First-principles data

At the HSE level, rutile NbO2 (space group P42/mnm) shows an average volume per atom of 12 Å3/atom. When NbO2 (I41/a) is measured, the volume is 11.69 Å³/atom (diffraction).

According to r²SCAN, Li2HgAlF8 (lithium mercury aluminum fluoride) (space group Cmmm, orthorhombic) has an average volume per atom of 11 Å3/atom.

At the r2SCAN+rVV10 level, NH4AuWSe4 (space group I-4) shows an average volume per atom of 18 Å3/atom.

According to HSE, Ti2ZrC (titanium zirconium carbide) (space group P6_3/mmc, hexagonal) has an average volume per atom of 15 Å3/atom.

According to r²SCAN, the Ti-Nb-Ga compound Ti3NbGa (space group P2_1/m, monoclinic) has an average volume per atom of 17 Å3/atom.

At the GGA-PBE level, Na2O2 (space group P-62m) shows an average volume per atom of 13 Å3/atom. In experiments on Na2O2 (P-62m), the volume is 12.48 Å³/atom (diffraction).

At the r²SCAN level, the Mg-Hf-Zr compound MgHf4Zr5 (space group P4/mmm, tetragonal) shows an average volume per atom of 23 Å3/atom.

At the r2SCAN+rVV10 level, LaYPSe (space group R3m, rhombohedral) shows an average volume per atom of 25 Å3/atom.

According to r2SCAN+rVV10, RbAuTe (rubidium gold telluride) (space group P6_3/mmc, hexagonal) has an average volume per atom of 33 Å3/atom. Experiment gives it a volume of 32.81 Å³/atom (diffraction).

At the r²SCAN level, Ag5TeO6 (space group C2/m, monoclinic) shows an average volume per atom of 14 Å3/atom.

At the rSCAN level, rocksalt CsF (space group Fm-3m, cubic) shows an average volume per atom of 27 Å3/atom. Measurements on it find a volume of 27.11 Å³/atom (diffraction).

According to r²SCAN, the Sc-Mg-Pd compound Sc3Mg2Pd3 (space group P6_3/mcm, hexagonal) has an average volume per atom of 19 Å3/atom.

According to PET-OMat-S (machine-learned potential), the Be-Fe compound Be5Fe (space group F-43m, cubic) (ε_[001] = +3%, uniaxial) has an average volume per atom of 8 Å3/atom.

According to BLYP+D3(BJ), CaBi2O6 (calcium bismuth oxide) (space group P-31m, trigonal) ((0001) biaxial strain, ε = -0.5%) (remark: doubtful: it relaxed to a cell whose proportions differ from the given one's by over 8%) has an average volume per atom of 15 Å3/atom.

At the GGA-PBEsol level, YCO (space group C2/m, monoclinic) shows an average volume per atom of 14 Å3/atom.

According to r²SCAN, NaCaDyF6 (sodium calcium dysprosium fluoride) (space group P3, trigonal) has an average volume per atom of 12 Å3/atom.

At the MACE-MPA-0 (machine-learned potential) level, Cu2CdSnS4 (copper cadmium tin sulfide) (space group Fmm2, orthorhombic) shows an average volume per atom of 22 Å3/atom.

At the r²SCAN level, the Gd-Rh-In compound GdRhIn2 (space group Cmcm, orthorhombic) shows an average volume per atom of 22 Å3/atom.

At the r²SCAN level, ZnZr(SO4)3 (space group R3c, rhombohedral) shows an average volume per atom of 15 Å3/atom.

According to PET-OMat-S (machine-learned potential), CaEu5Zn4Ga2 (space group I4/mmm) has an average volume per atom of 26 Å3/atom.

At the GGA-PBEsol level, TaGe (tantalum germanide) (space group F-43m, cubic) shows an average volume per atom of 24 Å3/atom.

At the MACE-MPA-0 (machine-learned potential) level, SrNiCuSi (strontium nickel copper silicide) (space group P6_3mc, hexagonal) (ε_[11-20] = +0.8%, uniaxial) shows an average volume per atom of 20 Å3/atom.

At the r²SCAN level, BaNdV2O6 (space group P4/mmm) shows an average volume per atom of 12 Å3/atom.

At the r²SCAN level, SrAcTcN4 (strontium actinium technetium nitride) (space group P2_1/m, monoclinic) shows an average volume per atom of 18 Å3/atom.

At the GGA-PBEsol level, the Zr-Ti-Mn compound ZrTiMn4 (space group P6_3mc, hexagonal) shows an average volume per atom of 13 Å3/atom.

At the r²SCAN level, the Ca-Pt-Al compound CaPt2Al2 (space group I4/mmm, tetragonal) shows an average volume per atom of 19 Å3/atom.

According to r2SCAN+U, Sr4NiSb3O12 (space group Im-3m) has an average volume per atom of 13 Å3/atom.

At the rev-vdW-DF2 level, ZnB2C8N8 (space group P-3m1) shows an average volume per atom of 15 Å3/atom.

At the r²SCAN level, Nb4WB6 (niobium tungsten boride) (space group Cmmm, orthorhombic) shows an average volume per atom of 11 Å3/atom.

According to r²SCAN, HgZn3S3Te (space group R3m, rhombohedral) has an average volume per atom of 23 Å3/atom.

At the mBEEF level, BaSr3Mg2AsP3 (space group Cm, monoclinic) shows an average volume per atom of 28 Å3/atom.

At the GGA-PBEsol level, the Mo-Ni-Pt compound Mo2NiPt (space group Pmm2, orthorhombic) (3/3 superlattice) shows an average volume per atom of 14 Å3/atom.